First-principles data

Experiment gives unstrained Mg2SiO4 (forsterite, Pnma) a band gap of 7.8 eV. Within HSE06@PBE, magnesium orthosilicate (Mg2SiO4) in P-3m1 (uniaxial ε_[0001] = +2%, ε⊥ = 0) is found to have a calculated min. direct gap of 6.399 eV.
In experiments on Mg0.25Zn0.75S (alloy, P63mc), the band gap is 3.95 eV (film, 300 K, optical transmission). Within HSE06@PBE, ordered Mg0.25Zn0.75S in I-42m is found to have a calculated min. direct gap of 3.620 eV.
As measured, Nb2O5 (orthorhombic, Pbam) has a band gap of 3.5 eV. niobium pentoxide (Nb2O5) in P2/m was studied in GLLB-SC, where its calculated min. direct gap equals 4.469 eV.
In experiments on NaInO2 (R-3m), the band gap is 3.9 eV (powder). sodium indate (NaInO2) in R-3m was studied in GLLB-SC, where its calculated min. direct gap equals 4.490 eV.
B3N2P in I-4m2 was studied in HSE06@PBE, where its calculated min. direct gap equals 2.546 eV.
In the lab, unstrained BAs (zinc blende, F-43m) shows a smallest direct gap of 4.12 eV (300 K, spectroscopic ellipsometry). Within DFT-r2SCAN, cubic BAs in F-43m (-1.2% biaxial strain in the (110) plane) is found to have a calculated min. direct gap of 3.323 eV.
A 2D slab of Ge2Sb2S5 (two monolayers in the same orientation, sulfur above antimony) was studied in PBE0@PBE, where its calculated min. direct gap equals 1.372 eV.
In the lab, unstrained ZnSe (F-43m) shows a band gap of 2.58 eV (298 K, direct). zinc-blende ZnSe in F-43m (-2% biaxial strain in the (001) plane) was studied in PBE0@PBE, where its calculated min. direct gap equals 3.138 eV.
Within WC, ordered BaZr0.5Ti0.5O3 in Fm-3m is found to have a calculated min. direct gap of 2.284 eV.
BAl5N5P in P3m1 was studied in HSE06@PBE, where its calculated min. direct gap equals 2.456 eV.
Experiment gives SrS (Fm-3m) a smallest direct gap of 4.83 eV (NaCl type, single crystal, 2 K, direct gap at X point). Within r2SCANh, rock-salt strontium sulfide is found to have a calculated min. direct gap of 3.948 eV.
As measured, InN (P63mc) has a band gap of 0.69 eV. Within r2SCAN+D3(BJ), wurtzite InN in P63mc (remark: doubtful: the gap is so narrow that the bands may be crossed or inverted) is found to have a calculated min. direct gap of 0.087 eV.
half-Heusler NiHfSi was studied in DFT-HSE06, where its calculated min. direct gap equals 1.589 eV.
T2-Al2MgC2 in P-3m1 was studied in LDA (VWN), where its calculated min. direct gap equals 2.947 eV.
As measured, BaF2 (Fm-3m) has a smallest direct gap of 11.0 eV (fluorite, single crystal, Γ15-Γ1 interband transition, above exciton peak, reflection spectra). Within PBE0@PBE, cubic BaF2 in Fm-3m is found to have a calculated min. direct gap of 9.848 eV.
Within PBE+D3(BJ), ScAsSe2Te in R3m (lattice parameters set to ScSbSe2Te values) is found to have a calculated min. direct gap of 0.663 eV.